Simulation summary

Task: estimate the r²SCAN result for V2FeSe4 (space group Cm) (at 600 K).
Answer: median free path (heat carriers) 11 nm, median speed (heat carriers) 2.4 km/s and median lifetime (heat carriers) 3.9 ps

Q: What does r²SCAN give for Pb2MgWO6 (space group Pnma)?
A: The field gradient Vzz (Pb) is -19.5 ×10²¹ V/m², the field gradient's asymmetry (Pb) is 0.37, the field gradient Vzz (Mg) is 0.99 ×10²¹ V/m², the field gradient's asymmetry (Mg) is 0.32, the quadrupole coupling size (Mg) is 4.78 MHz and the highest NQR line (Mg) is 1.40 MHz.

In experiments on ZrSi2 (Cmcm), the Debye temperature is 678 K.
Q: What does r²SCAN give for ZrSi2 (zirconium disilicide) (space group Cmmm) (remark: metallic, and in good metals electrons carry most of the heat)?
A: The electronic thermal conductivity by Wiedemann Franz at 300 K is 28 W/(m K), the bulk over shear modulus is 1.33, the longitudinal sound speed is 7.36 km/s, the transverse sound speed is 4.51 km/s, the mean sound speed is 4.98 km/s, the Debye temperature is 577 K and the minimum lattice thermal conductivity is 1.4 W/(m K).

Measurements on UCrKO6 (P21/c) find a volume of 15.29 Å³/atom (293 K, diffraction).
Task: estimate the r²SCAN+U result for UCrKO6 (space group P2_1/c).
Answer: volume 15.6 Å³/atom